Computed values

Calculations on Ba₃Ho₄O₉ (R3̄c) with DFT (r2SCAN) (remark: 4f moments left out) yield a total magnetic moment per atom of 0.00 μ_B/atom. With DFT (PBEsol), we obtain for tetragonal GeO₂ (-0.75% isotropic strain within the (001) plane) a unit-cell edge length a of 4.397 Å, a lattice parameter c of 2.900 Å, a mass per unit volume of 6.198 g/cc, a mean distance to the closest neighbouring atom of 1.887 Å, a shortest O–X distance (X in the first shell) of 1.887 Å and a longest O–neighbour distance in the first coordination sphere of 1.902 Å. In experiments on unstrained GeO2 (P42/mnm), a = 4.395, c = 2.86 Å (X-ray diffraction). In experiments on unstrained GeO2 (tetragonal, P42/mnm), the density is 6.239 g/cm³ (298 K). Calculations on Mg₂Na₃O₆Sb (C2/m) with r2SCAN+rVV10 yield a total magnetic moment per atom of 0.00 μ_B/atom. With hybrid DFT (HSE06), we obtain for Li₂O₄W-I a ΔH_f of -2.29 eV atom⁻¹. When Li2O4W (R-3) is measured, the formation enthalpy is -1603 kJ/mol. With DFT (r2SCAN), we obtain for As₃Cu₃K₂O₁₂ (I4̄) a ΔH_f of -1.23 eV atom⁻¹. With r2SCAN+rVV10, we obtain for La4Zn2Sb5As3 (Pmm2) a cell volume per atom of 26.5 Å³ per atom. With DFT (r2SCAN), we obtain for ordered Rb₀.₅Li₀.₅F (C2/c) a rubidium p-band centre (occupied states only) of -7.18 eV and an energy of the F p band bottom relative to the Rb p band top of 5.63 eV. Calculations on B₄Os₅Zn (P6̄m2) with DFT (PBE) yield a mass per unit volume of 15.62 g/cc, a decomposition energy ΔE_d (compound minus competing phases) of 52 meV per atom, a crystal binding energy relative to isolated atoms of 6.95 eV atom⁻¹ and a total DOS at the Fermi energy of 0.39 per eV per atom. Calculations on As₂SrZn₂ (P3̄m1) with r2SCAN+rVV10 yield a mass per unit volume of 5.54 g/cc, a decomposition energy ΔE_d (compound minus competing phases) of -91 meV per atom and a crystal binding energy relative to isolated atoms of 3.10 eV atom⁻¹. Calculations on MoW₂ (I4/mmm) with DFT (PBEsol) yield an electronic density of states near the Fermi level (within about 0.2 eV) of 0.518 states/eV per atom, an average Fermi velocity of 7.298 10⁵ m/s, an intraband plasma frequency ω_p (isotropic average) of 7.906 eV, a Drude plasma frequency for light polarized in the basal plane of 7.912 eV, an unscreened plasma frequency along c of 7.893 eV and a directionally averaged resistivity–mean free path product of 7.313 10⁻¹⁶ Ω m². Calculations on O₃SiZn (Cmme) (compare: mixture) with DFT (PBE) yield a V_atom (PBE) of 14.38 Å³ per atom and a PBE formation energy of -2.225 eV atom⁻¹. Experiment gives O3SiZn (C2/c) a volume of 11.05 Å³/atom (diffraction). Experiment gives O3SiZn (phase not stated) a formation enthalpy of -1260 kJ/mol, or -2.612 eV/atom (298 K). With hybrid DFT (HSE06), we obtain for Ga₂N₄SiZn (Pmn2₁) a calculated smallest direct gap of 4.19 eV. With hybrid DFT (HSE06), we obtain for AgAuS (C2/m) a calculated smallest direct gap of 1.90 eV. Calculations on rhombohedral AlF₃ (in the unit cell of GaF₃) with HSE06@PBE yield a calculated VBM–CBM gap of 9.77 eV. Experimentally, unstrained AlF3 (R-3c) has a band gap of 11.0 eV (approximate value). Calculations on LiN₄Ti₃ (R3̄m) with DFT (r2SCAN) yield a cell volume per atom of 9.6 Å³ per atom. With DFT (r2SCAN), we obtain for CoH₄Ti (P4/mmm) a mass per unit volume of 5.01 g/cc, a decomposition energy ΔE_d (compound minus competing phases) of 105 meV per atom, a crystal binding energy relative to isolated atoms of 3.29 eV atom⁻¹ and a total DOS at the Fermi energy of 0.23 per eV per atom. With PET-OMAD-S (machine-learned potential), we obtain for CHfMoP (P3m1) (remark: without LO-TO splitting) a highest phonon wavenumber at q = 0 (without LO–TO splitting) of 602 1/cm. Calculations on AuHfIn (F4̄3m) with DFT (PBE) yield a total magnetic moment per atom of 0.00 μ_B/atom. With r2SCAN+D4, we obtain for BrFGe (P2₁/c) (window: 120 400) a phonon frequency ω of the strongest Raman-active mode with 120 < ω < 400 cm⁻¹ of 210 1/cm, a differential Raman cross-section per unit volume of the most intense peak between 120 and 400 cm⁻¹ of 924.3 10⁻⁹ per cm and steradian, a total Raman scattering efficiency in the 120–400 cm⁻¹ range (excluding LO modes) of 1421.8 10⁻⁹ per cm and steradian, a contribution of the strongest Raman mode between 120 and 400 cm⁻¹ to the total peak area above 50 cm⁻¹ (without longitudinal optical modes) of 35 % and a highest zone-centre vibrational wavenumber excluding the longitudinal-optical (LO) shift of 426 1/cm. Calculations on Mg4Ag4BiSb3 (P-43m) with PET-OMAD-S (machine-learned potential) yield an aggregate shear-wave velocity V_S of 1.514 km s⁻¹ and a Debye temperature from elastic constants of 179.1 K. With DFT (r2SCAN), we obtain for CRe₂W (P3m1) a mass per unit volume of 18.64 g/cc, a crystal binding energy relative to isolated atoms of 7.67 eV atom⁻¹ and a total DOS at the Fermi energy of 0.47 per eV per atom. With r2SCAN+rVV10, we obtain for KICl2 (Pnnm) a ΔH_f of -1.27 eV atom⁻¹. With DFT (PBEsol), we obtain for rock-salt SrO (Fm-3m) (at 6 GPa) a compression modulus of 120 GPa. Experiment gives SrO (Fm-3m) at ambient pressure a bulk modulus of 87.3 GPa (298 K, adiabatic). With PET-OMAD-S (machine-learned potential), we obtain for AgF₂H (R3̄m) (remark: without LO-TO splitting) a highest phonon wavenumber at q = 0 (without LO–TO splitting) of 1629 1/cm. With hybrid DFT (HSE06), we obtain for zinc-blende InP (F-43m) a calculated VBM–CBM gap of 1.48 eV. Measurements on InP (F-43m) find a band gap of 1.35 eV (cubic (-43m)). Calculations on a GaAs–AlAs alloy (25% AlAs) with magnesium and tellurium doping levels of 10^18.6 and 10^17.55 cm⁻³, respectively, grown at 400 °C (anion share 1, hydrogen pressure 10^−1 bar) and post-annealed at 400 °C with VASP (PBEsol) (remark: in holes, at the solubility limit) yield a log10 of the doping limit per cubic centimeter of 12.52. With r2SCAN+rVV10, we obtain for graphite (C) (P6₃/mmc) a mass per unit volume of 2.28 g/cc, a decomposition energy ΔE_d (compound minus competing phases) of 0 meV per atom, a crystal binding energy relative to isolated atoms of 7.71 eV atom⁻¹ and a total DOS at the Fermi energy of 0.00 per eV per atom. Experimentally, it has a density of 2.3 g/cm³ (pyrolytic graphite) and a cohesive energy of 7.39 eV per atom (graphite). With SCAN, we obtain for FeNbO₆Pb₂ (P4/mmm) (+0.8% isotropic strain within the (001) plane) a total magnetic moment per atom of 0.49 μ_B/atom. With DFT (PBEsol), we obtain for rock-salt BrRb a calculated VBM–CBM gap of 4.22 eV. In the lab, it shows a band gap of 7.2 eV. Calculations on Cs4Pb9 (I4mm) with r2SCAN with spin-orbit coupling yield a VBM spin splitting (r2SCAN) of 0.000 meV, a r2SCAN Rashba coefficient α_R at the valence band maximum of 0.04 eV Å, a r2SCAN spin splitting at the conduction band minimum of 33 meV, a CBM Rashba splitting parameter calculated with r²SCAN of 0.20 eV Å and a fraction of the CBM spin texture along a single axis (r2SCAN) of 50 %. With hybrid DFT (HSE06), we obtain for ClFPb (P6̄2m) a cell volume per atom of 20.2 Å³ per atom. As measured, ClFPb (P4/nmm) has a volume of 20.32 Å³/atom (diffraction). With hybrid DFT (HSE06), we obtain for BiO₈SmV₂ (I4̄m2) (remark: 4f levels left out) a calculated VBM–CBM gap of 4.20 eV.